Calculated properties

1. Co2FeGe (P4/mmm): r²SCAN+SOC spin magnetisation 1.49 T [measured: Co2FeGe (Fm-3m): saturation moment per atom 1.498 μB (polycrystal, saturation magnetization)]